At the r2SCAN meta-GGA level, Mg₃Rh₂Sn₂ intermetallic (space group R3̄m) shows an atomic volume of 18.5 Å^3/atom. At the r2SCAN + SOC level, YbAuSb (ytterbium gold antimonide) (space group P6₃mc) (remark: The undoped crystal's own electrons and holes change the coefficient by 10 μV/K or more up to 10²¹ per cm³ at 300 K, up to 10²¹ at 600 K and up to 10²¹ at 900 K, and the second set's often at heavier doping and lower temperature too. Those values, of which some even have their sign reversed, hang on the overlap, and on giving electrons and holes the same relaxation time. r2SCAN can close a real gap) shows an intrinsic thermopower at 300 K of -61 μV K⁻¹, an intrinsic thermopower at 600 K of -102 μV K⁻¹ and an intrinsic thermopower at 900 K of -106 μV K⁻¹. According to HSE06 hybrid DFT, PdMn7 (space group Fm-3m) (remark: doubtful) has a lowest ω_opt(Γ) (< 0 if imaginary) of 28.05 cm^-1. At the r2SCAN meta-GGA level, F₃Li₂NaO₃W (space group R3) shows an atomic volume of 11.1 Å^3/atom. At the r2SCAN+rVV10 level, the cubic SrMnO₃(111)/rhombohedral Al₂O₃(011̄2) interface shows an interface separation energy of 1.92 J m-2, a smallest cross-interface atomic separation of 1.71 angstrom and an interface dipole (ID) of -1.61 eV. According to SevenNet-0 (machine-learned potential), BaVNiP2 (space group I-4m2) (+1.6% biaxial strain in the (110) plane, other dimensions held) has an E_strain of 5.536 meV per atom and an average in-plane normal stress (+ tensile, − compressive) of 2.716 GPa. According to r2SCAN meta-GGA, CoCu2Al8 (space group C2/m) has an occupation n_3d per Co atom of 8.2, a cobalt 3d band centre (filled states only, Fermi level at zero) of -2.11 eV, an occupation n_3d per Cu atom of 9.7, a copper 3d band centre (filled states only, Fermi level at zero) of -4.38 eV, an occupation n_3p per Al atom of 2.2 and an aluminum 3p band centre (filled states only, Fermi level at zero) of -4.38 eV. At the r2SCAN meta-GGA level, Sc4Rh12P (space group Im-3m) shows a L* (CIELAB colour) of 78, a CIELAB a* of 4, a yellowness (b*) of 1 and a metric chroma C*_ab of 4. At the HSE06 hybrid DFT level, MnGa₇Mo₈O₃₂ (manganese gallium molybdenum oxide) (space group Fmm2) shows a theoretical density of 5.97 g/cm^3 and an E_compound − E_competing phases of 82 meV per atom. At the r2SCAN+U level, SrPaMo₂O₈ (strontium protactinium molybdenum oxide) (space group I4̄) shows an unsigned on-site spin magnetic moment (Pa, w/ SOC) of 0.17 μ_B and a net spin moment μ_S from a spin-orbit calculation of 2.98 μB per formula unit. As measured, MnPtSi (orthorhombic TiNiSi-type, Pnma) has a saturation moment per atom of 1 μB (in a saturating field, 2 K, pulsed-field magnetisation up to 600 kOe). At the r2SCAN meta-GGA level, MnPtSi (manganese platinum silicide) (space group P6̄m2) shows a magnetisation μ_0M of 0.99 T and a spin polarization P at the Fermi energy of -39 %. According to r2SCAN+rVV10, As₂GeTe₃Y₆ (space group C2/m) has an unsigned quadrupole coupling constant (QCC) of As of 7.40 MHz and a maximum arsenic nuclear quadrupole resonance (NQR) frequency of 3.70 MHz.